DFT results

We ran DFT-PBE on YRu2B2C in I4/mmm and found that its volume is 12.5 Å³/atom.

When ThRu2 in Fd-3m is calculated with r2SCAN+rVV10, the volume is 18.4 Å³/atom. In the lab, ThRu2 (Fd-3m) shows a volume of 18.67 Å³/atom (diffraction).

We ran PET-MAD-S 1.6 (machine-learned potential) on WZrCu2O6 in #148 and found that its volume is 11.2 Å³/atom.

We ran DFT-HSE06 on RbZn2BO3Cl2 in #155 and found that its volume is 22.1 Å³/atom.

When TmAgTe2 in #164 is calculated with r2SCAN+rVV10, the volume is 27.9 Å³/atom.

We ran PET-OMat-S (machine-learned potential) on B4P3N in #215 and found that its volume is 10.2 Å³/atom.

We ran PET-OMAD-S (machine-learned potential) on Heusler AlPd2Hf in #225 (external pressure of 8 GPa) and found that its volume is 15.3 Å³/atom.

When Pb2PdLa in #123 is calculated with PET-OMAD-S (machine-learned potential), the volume is 25.2 Å³/atom.

When BeK2F4 in #82 is calculated with DFT-HSE06, the volume is 18.7 Å³/atom. Experiment gives BeK2F4 (Pnma) a volume of 14.41 Å³/atom (diffraction).

We ran Stillinger-Weber (force field) on wurtzite CdSe in #186 (biaxial ε∥ = -2%, (0001) plane) and found that its volume is 26.9 Å³/atom. In the lab, unstrained CdSe (P63mc) shows a volume of 28.05 Å³/atom (diffraction).

We ran r2SCAN+rVV10 on RbAs4O6Br in #216 and found that its volume is 20.2 Å³/atom.

We ran r2SCAN+rVV10 on AcTe in #225 and found that its volume is 37.2 Å³/atom.

When trigonal BaSi2 in #164 is calculated with DFT-r2SCAN, the volume is 25.5 Å³/atom. Experiment gives it a volume of 25.20 Å³/atom (diffraction).

We ran PET-OMAD-S (machine-learned potential) on PdK2C2 in #164 and found that its volume is 23.4 Å³/atom.

We ran DFT-r2SCAN on TbPrO2Te in #123 and found that its volume is 20.6 Å³/atom.

We ran DFT-r2SCAN on fluorite-type SrCl2 in #225 and found that its volume is 28.5 Å³/atom. In the lab, it shows a volume of 28.30 Å³/atom (diffraction).

When IrOsTa2 in #139 is calculated with DFT-PBE, the volume is 16.2 Å³/atom.

We ran DFT-PBEsol on B1 AgCl (initial space group P21/m) and found that its volume is 20.2 Å³/atom. Measurements on AgCl (Fm-3m) find a volume of 21.33 Å³/atom (diffraction).

We ran PET-OMat-S (machine-learned potential) on vacancy-ordered double perovskite SnCs2Br6 in #225 and found that its volume is 39.8 Å³/atom.

We ran DFT-r2SCAN on SnInCu4 in #216 and found that its volume is 15.0 Å³/atom.

We ran DFT-PBE on Zn3CS in #156 and found that its volume is 14.5 Å³/atom.

We ran DFT-r2SCAN on CaPb2O3 in I4/mmm and found that its volume is 17.2 Å³/atom.

When SnTh in #225 is calculated with DFT-r2SCAN, the volume is 33.1 Å³/atom.

When AlCuAgTi in #99 is calculated with DFT-PBEsol, the volume is 14.7 Å³/atom.